First-principles data

Crystal; Space group; Method; Average volume per atom [A^3/atom]; measured
LuCo2P; Cmcm; PBE; 14; -
AgClO4Pb4; P4/n, No. 85; r²SCAN+rVV10; 21; volume = 21.02 Å³/atom (diffraction)